First-principles data

r2SCAN meta-GGA predicts that Zn2TaN3 (space group Cmc21, #36) has a V/N of 12.6 Å^3/atom.
rev-vdW-DF2 predicts that Bi2Si3O9 (space group P63/m, #176) has a V/N of 13.9 Å^3/atom.
HSE06 hybrid DFT gives TlAuS2 (space group Imma, #74) a V/N of 23.4 Å^3/atom.
r2SCAN meta-GGA predicts that NaRa3RuO6 (space group R-3c, #167) has a V/N of 17.1 Å^3/atom.
In experiments on Ga4SnS7 (Pc), the volume is 22.91 Å³/atom (293 K, diffraction). RPBE predicts that Ga4SnS7 (space group Pc, #7) has a V/N of 26.0 Å^3/atom.
Experiment gives CoIn3 (P42/mnm) a volume of 20.70 Å³/atom (diffraction). PET-MAD-S 1.6 (machine-learned potential) gives CoIn3 (space group P42/mnm) a V/N of 20.4 Å^3/atom.
r2SCAN meta-GGA gives K4NaPu3O8 (space group R-3m) a V/N of 16.7 Å^3/atom.
OFR2 gives GaAlB2N4 (space group Amm2, #38) (+0.8% biaxial strain in the (001) plane) a V/N of 8.4 Å^3/atom.
Measurements on Cs2TiF6 (P-3m1) find a volume of 18.59 Å³/atom (295 K, diffraction). r2SCAN meta-GGA gives Cs2TiF6 (space group P-3m1, #164) a V/N of 18.4 Å^3/atom.
GFN1-xTB (tight binding) gives CuPt-ordered Ga2PAs (space group R3m, #160) (+1% biaxial strain in the (0001) plane) a V/N of 23.5 Å^3/atom.
MACE-MPA-0 (machine-learned potential) predicts that NaAs3O4I2 (space group Amm2, #38) (at 2 GPa) has a V/N of 18.2 Å^3/atom.
HSE06 hybrid DFT predicts that Mg2VO3 (space group Immm, #71) has a V/N of 9.5 Å^3/atom.
r2SCAN meta-GGA gives inverse spinel MgGa2O4 (space group Imma, #74) a V/N of 10.1 Å^3/atom.
r2SCAN meta-GGA gives V2WPt5 (space group Pbam, #55) a V/N of 14.8 Å^3/atom.
r2SCAN meta-GGA gives MnRuSi2 (space group Pmma, #51) a V/N of 11.6 Å^3/atom.
r2SCAN meta-GGA gives Ca4GaSi3 (space group Pmm2, #25) a V/N of 24.4 Å^3/atom.
vdW-DF-cx predicts that BaFeIrO6 (space group P312) (at 1.5 GPa) (remark: doubtful) has a V/N of 13.8 Å^3/atom.
GGA-PBEsol predicts that RuCu3Ga5 (space group I-4m2, #119) has a V/N of 15.4 Å^3/atom.
r2SCAN meta-GGA gives Ir5Ge3 (space group R-3m, #166) a V/N of 15.5 Å^3/atom.
r2SCAN meta-GGA predicts that Ga3Al2P5 (space group Imm2, #44) has a V/N of 20.4 Å^3/atom.
When WP (Pnma) is measured, the volume is 14.39 Å³/atom (diffraction). MACE-MPA-0 (machine-learned potential) predicts that WP (space group I41/amd, #141) has a V/N of 15.0 Å^3/atom.
GGA-PBEsol predicts that Ca2AuP (space group Fm-3m, #225) has a V/N of 21.8 Å^3/atom.
AM05 gives Sr2Pb3O8 (space group C2/m, #12) a V/N of 16.7 Å^3/atom.
HSE03 gives TaTiNb4Si4 (space group P4/m, #83) (+0.5% biaxial strain in the (001) plane) a V/N of 15.6 Å^3/atom.